{"formula": "ScTiCu4ZnAl", "sg": "P4/mmm", "xc": "DFT (PBEsol)", "lowest zone-centre optic mode frequency (negative when imaginary) [cm^-1]": 64.27, "phonon contribution to the basal-plane electrical resistivity at 300 K [μΩ-cm]": 19.39, "e-ph resistivity at 300 K (I ∥ c) [μΩ-cm]": 19.41, "electron-phonon coupling constant λ": 0.267, "300 K electron mean free path [nm]": 8.293}
{"formula": "BiK2CsF6", "sg": "R3, rhombohedral", "case": "at 6 gigapascals", "xc": "r2SCAN meta-GGA", "remark": "without LO-TO splitting", "top zone-centre optical mode [cm^-1]": 454}
{"formula": "BaNiC2O6", "sg": "R-3m, rhombohedral", "xc": "r2SCAN+U", "pressure coefficient of the band gap dE_g/dP [meV/GPa]": 43.8, "calculated slope of Eg versus the natural logarithm of volume [eV]": -3.49, "calculated derivative of the smallest direct gap with respect to ln V [eV]": -3.88, "relative change in magnetic moment per unit volumetric strain, (dM/M)/(dV/V)": 0.01, "K [GPa]": 79.7}
{"formula": "RbCr(C2O4)2·2H2O", "sg": "C2/m", "xc": "r2SCAN+U", "elastic tensor component C11 [GPa]": 29.9, "elastic tensor component C12 [GPa]": 16.4, "elastic tensor component C13 [GPa]": 15.3, "elastic tensor component C22 [GPa]": 56.7, "elastic tensor component C23 [GPa]": 12.9, "elastic tensor component C33 [GPa]": 43.0}
{"formula": "half-Heusler TiNiSn", "sg": "F-43m", "xc": "vdW-DF3-opt2", "average volume per atom [Å^3/atom]": 17.2, "experiment": "volume 17.47 Å³/atom (diffraction)"}
{"formula": "In4PtBa", "sg": "Cmcm, orthorhombic", "xc": "r2SCAN meta-GGA", "imaginary part of the interband dielectric function at 3 eV": 8.7, "imaginary part of the interband dielectric function at 5 eV": 4.9}
{"formula": "Al4PAsSb2", "sg": "R3m, rhombohedral", "xc": "r2SCAN meta-GGA", "lowest zone-centre optic mode frequency (negative when imaginary) [cm^-1]": 47.50}
{"formula": "GaNaAs", "sg": "C2/m, monoclinic", "case": "-3% (001) biaxial strain", "xc": "HSE06 hybrid DFT", "lattice parameter a [angstrom]": 9.471, "b-axis length [angstrom]": 3.890, "lattice parameter c [angstrom]": 7.477, "mass per unit volume [g cm⁻³]": 4.096, "average nearest-neighbor distance ⟨dNN⟩ [angstrom]": 2.615, "shortest As–neighbor distance in the first coordination shell [angstrom]": 2.495}
{"formula": "Hg6S3Se2Te", "sg": "R3m, rhombohedral", "xc": "r2SCAN meta-GGA", "lowest zone-centre optic mode frequency (negative when imaginary) [cm^-1]": 11.85}
{"formula": "Al3Ga2P4As", "sg": "Imm2, orthorhombic", "case": "at 2 gigapascals", "xc": "evGW0@r2SCAN", "calculated minimum vertical band gap [eV]": 2.294}
{"formula": "Pb4Te3I2", "sg": "C2/m, monoclinic", "xc": "r2SCAN+rVV10", "effective hole mass parallel to b [m_e]": 0.10, "effective mass of holes in the a direction [m_e]": 0.28, "effective mass of holes along c* [m_e]": 7.3}
{"formula": "NdBrCl2", "sg": "P2_1/m, monoclinic", "xc": "r2SCAN+rVV10 shifted to the HSE06 gap", "remark": "4f levels left out", "photon energy at which the direct absorption coefficient reaches 1 μm⁻¹ [eV]": 5.24, "calculated absorption onset relative to the band gap [eV]": 0.27, "photon energy at which the direct absorption coefficient reaches 10 μm⁻¹ [eV]": 5.63, "α_dir(589 nm) [per μm]": 0.00, "theoretical maximum power conversion efficiency of a 0.5 μm thick solar cell from direct absorption [%]": 0.0}
{"formula": "Ba7ZrB6O18", "sg": "R-3, rhombohedral", "case": "hydrogen at an interstitial site, under the most favorable growth conditions for the defect", "xc": "r2SCAN with HSE06 band edges", "formation energy with the Fermi level at midgap [eV]": 1.35}
{"formula": "tetragonal CuAlS2(110) grown on pyrochlore La2Zr2O7(110)", "xc": "r2SCAN+rVV10", "work of separation W_sep [J/m2]": 0.92, "shortest distance across the interface [angstrom]": 1.75, "dipole-induced potential shift at the interface [eV]": 1.60}
{"formula": "PtRhRu", "sg": "I4mm, tetragonal", "xc": "r2SCAN meta-GGA", "volume-normalized absorption cross section of a small nanosphere in water (400–700 nm) [μm²/μm³]": 6.6, "volume-normalized absorption cross section of a small nanosphere in water (700–1350 nm) [μm²/μm³]": 1.5}
{"formula": "NpHgRb2Br6", "sg": "R3, rhombohedral", "xc": "r2SCAN+U", "average volume per atom [Å^3/atom]": 45.4}